compound & symmetry & case & functional & remark & cell volume per atom [A^3/atom] & experiment \\
\hline
Rb$_{3}$BiSe$_{3}$ & P2$_{1}$3, no. 198 & - & HSEsol & - & 36.9 & - \\
B$_{2}$NP & Cm, no. 8 & - & PBE+D3 & - & 9.7 & - \\
GeSi$_{3}$ & P3m1, no. 156 & - & PBEsol & - & 20.6 & - \\
RuPo2 & F-43m & - & r²SCAN+rVV10 & - & 27.0 & - \\
diamond cubic Si & - & under 4.5 GPa & spline MEAM (force field) & - & 19.0 & Si (Fd-3m) at ambient pressure: volume 20.02 Å³/atom (diffraction) \\
NO2Cl & P-421m & - & optB86b-vdW & - & 18.9 & - \\
KTaO$_{3}$ & Pm-3m, no. 221 & - & r²SCAN & - & 12.8 & volume 12.69 Å³/atom (298 K, diffraction) \\
YbIrSn & P-62m, no. 189 & - & r²SCAN & - & 20.8 & - \\
LiMnCrF6 & P42nm & - & HSE06 & - & 11.6 & - \\
SiGe & P-6m2, no. 187 & ε$_{biax}$ = +2.4% in the (0001) plane & GFN1-xTB (tight binding) & - & 24.0 & - \\
ScTiNi$_{2}$P$_{2}$ & P2$_{1}$/m, no. 11 & - & r²SCAN & - & 13.1 & - \\
gamma-NaFeO$_{2}$ & - & - & r²SCAN+U & - & 13.9 & NaFeO2 (Pna21): volume 13.60 Å³/atom (diffraction) \\
SbBO$_{3}$ & P2$_{1}$/c, no. 14 & - & PBEsol & - & 14.3 & - \\
TiMoCu$_{2}$ & P-6m2, no. 187 & - & EAM (force field) & doubtful: it relaxed to a cell whose proportions differ from the given one's by over 8% & 15.1 & - \\
orthorhombic Sb$_{2}$Se$_{3}$ & Pnma, no. 62 & - & r²SCAN+D4 & - & 28.1 & volume 26.92 Å³/atom (diffraction) \\
Hg3Ge & R-3m & - & r²SCAN+rVV10 & - & 23.6 & - \\